crystal  space group  system  theory  remark  result  experiment
InVO4  Cmcm  electrons  HSE06 with spin–orbit coupling  -  S at carrier concentration 1e+18 cm⁻³ and T = 900 K -796 μV/K; S at carrier concentration 1e+19 cm⁻³ and T = 900 K -598 μV/K; S at carrier concentration 1e+20 cm⁻³ and T = 900 K -400 μV/K; S at carrier concentration 1e+21 cm⁻³ and T = 900 K -208 μV/K  -
Ba2CuCl6  P21/c  -  HSE06  -  calculated Eg (direct) 2.98 eV  -
Ba2Pt2Ge  C2/c  -  r2SCAN  -  volume-normalized absorption cross section of a small nanosphere in water (400–700 nm) 19 μm²/μm³; volume-normalized absorption cross section of a small nanosphere in water (700–1350 nm) 4.7 μm²/μm³  -
TlCl  Cmcm  -  optB86b-vdW  -  V/N 30.0 Å^3/atom  TlCl (Pm-3m): volume 29.68 Å³/atom (diffraction)
ScNbNi4Al2  P4/mmm  -  r2SCAN  -  N(EF) 0.68 per eV per atom  -
K2Y2SnS6  C2/m  -  r2SCAN+rVV10  -  potassium electric field gradient (Vzz) -1.95 ×10²¹ V/m²; asymmetry parameter of the electric field gradient at K 0.10; absolute value of eQV_zz/h at the potassium nucleus 2.85 MHz; highest-frequency K NQR line 1.43 MHz; yttrium electric field gradient (Vzz) 2.58 ×10²¹ V/m²; asymmetry parameter of the electric field gradient at Y 0.03  -
beta-SiBr4  -  -  r2SCAN+rVV10 shifted to the HSE06 gap  -  direct absorption edge (α = 1 μm⁻¹) 5.60 eV; calculated absorption onset relative to the band gap 0.25 eV; direct absorption edge (α = 10 μm⁻¹) 5.79 eV; linear absorption coefficient (direct transitions, 589 nm) 0.00 per μm; maximum theoretical PV efficiency for a 0.5-micrometer-thick absorber (direct absorption only) 0.0 %  -
AgIn2PSe2  I-4m2  Ag-site vacancy  DD-RSH-CAM  -  (0/1+) CTL above the VBM 0.02 eV; (0/1+) CTL below the CBM 1.09 eV; (1-/0) CTL above the VBM 0.06 eV; (1-/0) CTL below the CBM 1.05 eV  -
Y3Ni7B2  P6_3/mmc  -  r2SCAN  -  real part of the dielectric constant at a wavelength of 633 nm -4.2; dielectric loss factor ε″ at 633 nm wavelength 20  -
GaB2N2P  I-4m2  at p = 9 GPa  r2SCAN  -  V/N 9.3 Å^3/atom  -
Hg2Zn3SSe4  R3m  -  SCAN+rVV10  doubtful: the gap is so narrow that the bands may be crossed or inverted  calculated band gap Eg 0.13 eV  -
BaPd2S4  P2_1/m  Ba-site vacancy, under the most favorable growth conditions for the defect  r2SCAN with HSE06 band edges  further charges may be stable  formation energy (EF = Eg/2) 1.51 eV  -